At the r²SCAN level, orthorhombic Li₂CuO₂ (lithium cuprate) (Immm) (evaluated at temperature T = 600 K) shows a median speed (heat carriers along the best direction) of 3.3 km/s and a median lifetime (heat carriers along the best direction) of 2.8 ps.

Experiment gives Ba1 C2 Mg1 O6 (norsethite, R32) a refractive index of 1.694 (at 589 nm, in the basal plane). At the GGA-PBEsol level, rhombohedral Ba1 C2 Mg1 O6 (R3̄) shows a mean electronic relative permittivity of 2.856, a long-wavelength refractive index (mean over directions) of 1.690 and a birefringence (extraordinary less ordinary index) of -0.189.

According to r2SCAN+rVV10 shifted to the HSE06 gap, monoclinic K₃NpTi₂Se₆ (potassium neptunium titanium selenide) (C2/m) has a refractive index at 589 nm (along a) of 2.02, a refractive index at 589 nm (along b) of 2.12 and a refractive index at 589 nm (perpendicular to the ab plane) of 2.38.

According to r²SCAN, tetragonal IrNiSi (iridium nickel silicide) (P4₂/mmc) has a lowest optical phonon at the zone centre (negative if imaginary) of 129.5 cm⁻¹, a resistivity from phonons at 300 K (in the basal plane) of 5.487 μΩ cm, a resistivity from phonons at 300 K (along c) of 8.212 μΩ cm, an electron-phonon coupling constant λ of 0.203 and an electrons' mean free path at 300 K of 18.06 nm.

At the r2SCAN + SOC level, Rb2Cu2MnS4 (P42/mcm) shows a magnetic anisotropy constant of 0.25 MJ/m³, a magnetic anisotropy energy of 0.31 meV per magnetic atom and a spin magnetisation of 0.17 T.

At the optB86b-vdW level, rhombohedral ZrSe₂ (zirconium diselenide) (R3̄m) shows a lowest optical phonon at the zone centre (negative if imaginary) of 102.1 cm⁻¹.

According to r²SCAN, tetragonal Ba₂PtO₄ (barium platinum oxide) (I4₁/acd) has a bulk over shear modulus of 3.52, a longitudinal sound speed of 4.46 km/s, a transverse sound speed of 2.02 km/s, a mean sound speed of 2.28 km/s, a Debye temperature of 271 K and a minimum lattice thermal conductivity of 0.76 W/(m K).

At the GGA-PBEsol level, the Co_Fe defect in cubic perovskite BaFeO₃ (1 out of 7) shows a substitution energy of 1.3 eV.

At the r2SCAN+U level, monoclinic Ca₂ZrVO₆ (calcium zirconium vanadium oxide) (P2₁/c) shows a magnetisation of 0.098 T.

According to r2SCAN+rVV10, CsHg2Br (P21/m) has a nearest neighbours (Hg–Hg) of 3.18 Å, a nearest neighbours (Hg–Br) of 3.41 Å and a nearest neighbours (Cs–Br) of 3.49 Å.

According to r²SCAN, tetragonal Al2 Cu1 Ir2 Ni1 Zr2 (P4̄m2) has an electrons per atom (filled shells, Zr 4d) of 3.1, a band centre from the Fermi level (filled shells, Zr 4d) of -3.14 eV, an electrons per atom (filled shells, Ni 3d) of 8.8, a band centre from the Fermi level (filled shells, Ni 3d) of -2.49 eV, an electrons per atom (filled shells, Ir 5d) of 8.0 and a band centre from the Fermi level (filled shells, Ir 5d) of -3.27 eV.

At the r2SCAN with HSE06 band edges level, the V_Ag defect in tetragonal AgCuAl₂Se₄ (silver copper aluminum selenide) (I4̄2m) shows a transition level above valence band (0/-1) of 0.14 eV and a transition level below conduction band (0/-1) of 1.60 eV.

According to DFT-LDA, BaPbSO6 (P312) has a static dielectric constant of 15.

Experimentally, AcBr3 (P63/m) has a volume of 33.06 Å³/atom (diffraction). At the r2SCAN+rVV10 level, hexagonal AcBr₃ (actinium bromide) (P6₃/m) shows a volume of 33 Å³ per atom.

At the r2SCAN+rVV10 level, triclinic C₁₆H₂₁NOTi (P1̄) shows a quadrupole coupling size (Ti) of 41.0 MHz, a highest NQR line (Ti) of 8.70 MHz, a field gradient Vzz (O) of -16.4 ×10²¹ V/m², a field gradient's asymmetry (O) of 0.95, a quadrupole coupling size (O) of 10.1 MHz and a highest NQR line (O) of 2.70 MHz.

According to r2SCAN+U, Mn(SO4)F (P-1) has a nearest neighbours (S–O) of 1.45 Å, a nearest neighbours (Mn–F) of 1.84 Å and a nearest neighbours (Mn–O) of 1.92 Å.

According to r²SCAN, Pd8Sb2As (C2/m) (remark: metallic, and in good metals electrons carry most of the heat) has a bulk over shear modulus of 5.39, a longitudinal sound speed of 4.14 km/s, a transverse sound speed of 1.60 km/s, a mean sound speed of 1.81 km/s, a Debye temperature of 212 K and a minimum lattice thermal conductivity of 0.63 W/(m K).

At the r²SCAN level, Ba2Ge5Si3O18 (P-6) shows a bulk modulus of 125 GPa.

At the r²SCAN level, tetragonal HfTi₂Ga intermetallic (P4/mmm) shows a quadrupole coupling size (Ti) of 22.8 MHz, a highest NQR line (Ti) of 4.84 MHz, a field gradient Vzz (Ga) of 0.68 ×10²¹ V/m², a field gradient's asymmetry (Ga) of 0.00, a quadrupole coupling size (Ga) of 2.83 MHz and a highest NQR line (Ga) of 1.42 MHz.

At the HSE level, CdAlGaSe3Te (P1) shows a calculated smallest direct gap of 2.520 eV.

At the GGA-PBEsol level, cubic Zn₅NiSe₈ (zinc nickel selenide) (F4̄3m) shows a volume of 20 Å³ per atom.

According to r²SCAN, a (101̄1) slab of rhombohedral Sr₆Nb₇O₂₁ (strontium niobium oxide) (R3̄) (SrO termination above NbO₂ and O and, on the other side, NbO₂ termination above SrO, NbO₂, SrO, NbO₂ and SrO) has a mean surface energy of 1.45 J/m² and a mean tensile surface stress averaged over directions of 1.1 N/m.

According to r2SCAN+rVV10, Zr (0001) [P6₃/mmc] on a HfS₃ (001) [P2₁/m] substrate (remark: this method failed a lab check: work of separation) has a work of separation of 2.95 J/m².

According to r²SCAN, tetragonal Th₂AlH₄ (thorium aluminum hydride) (I4/mcm) has a width of hyperbolic range of 0.00 eV and a mean interband ε2 from 800 to 2500 nm of 27.

According to r2SCAN+rVV10, a-Al₀.₈P₀.₂Ox (remark: a learned potential made the glass) has a density of 2.85 g/cm³.

At the r²SCAN level, tetragonal Rh₅SnSi (rhodium tin silicide) (P4/mmm) shows a bulk modulus of 222 GPa.

According to r²SCAN, LiMg2Rh (Fm-3m) has a wavelength (dip in reflectance) of 430 nm and a reflectance (dip in reflectance) of 51 %.

According to r²SCAN, rhombohedral Cs₂AlU₃O₁₂ (cesium aluminum uranium oxide) (R3̄m) has an electrons per atom (filled shells, U 5f) of 2.5, a band centre from the Fermi level (filled shells, U 5f) of -1.89 eV, an electrons per atom (filled shells, O 2p) of 4.6 and a band centre from the Fermi level (filled shells, O 2p) of -2.10 eV.

At the HSE level, the Co_Si defect in amorphous silicon-oxygen (33.3 at.% Si and 66.7 at.% O) (avg. over sites) (remark: this method missed its lab check; a learned potential made the glass; HSE06 spreads holes too much in silica) shows a vertical level above valence band (charge +1 to 0) of 1.60 eV, a vertical level below conduction band (charge +1 to 0) of 5.89 eV, a vertical level above valence band (charge 0 to -1) of 3.70 eV, a vertical level below conduction band (charge 0 to -1) of 3.79 eV, a vertical level above valence band (charge -1 to 0) of 1.70 eV and a vertical level below conduction band (charge -1 to 0) of 5.80 eV.

At the GGA-PBEsol level, hexagonal SrAg₄Zn intermetallic (P6̄m2) ((0001) in-plane biaxial strain of +2%) (remark: doubtful) shows a density of states within about 0.2 eV of the Fermi level of 0.441 states/eV per atom.

According to r²SCAN, monoclinic Na₂PbPuS₄ (sodium lead plutonium sulfide) (P2/m) has an energy above hull of 20 meV/atom, a cohesive energy of 3.92 eV/atom, a density of 5.37 g/cm³ and a formation energy with spin-orbit coupling of -1.393 eV/atom.

According to r2SCAN+rVV10 with HSE06 band edges, a Ga (010) contact to monolayer ZrSe₂ (remark: this method failed a lab check: a barrier's change between two contacts, against spectra) has an electron barrier of 0.257 eV and a hole barrier of 0.785 eV.